Formula  Symmetry  System  experiment  Functional  Average volume per atom [Å3/atom]
face-centered cubic titanium  -  -  Ti (P63/mmc): volume 17.66 Å³/atom (diffraction)  EAM (force field)  17.9
tetragonal Hf₂PbBaO₆  I4̄2m  -  -  PBE  14.5
CaF2-type nickel disilicide  -  -  volume 13.17 Å³/atom (diffraction)  r²SCAN  13.0
cubic W (wolfram)  Im3̄m  -  volume 15.85 Å³/atom (298 K, diffraction)  PBE  16.1
MoO3·H2O  P21/c  -  -  r2SCAN+rVV10  9.9
orthorhombic SnScSeSCl  Pnma  non-spin-polarized  -  PBE  27.4
hexagonal BeNi₃Sc₃Si₂  P6̄2m  -  -  r²SCAN  14.3
monoclinic TaSbO₄  C2/c  -  TaSbO4 (Pnna): volume 13.37 Å³/atom (diffraction)  r²SCAN  13.7
tetragonal NbAs (niobium monoarsenide)  I4₁md  -  volume 17.39 Å³/atom (diffraction)  AM05  17.3
GaAlP2  P3m1  -1% biaxial strain in the (0001) plane  -  PET-OMat-S+D3(BJ) (machine-learned potential)  19.9
orthorhombic Sn₃GaY₂  Amm2  -  -  r²SCAN  25.4
BaZn2O3  Cmc21  -  -  r²SCAN  14.9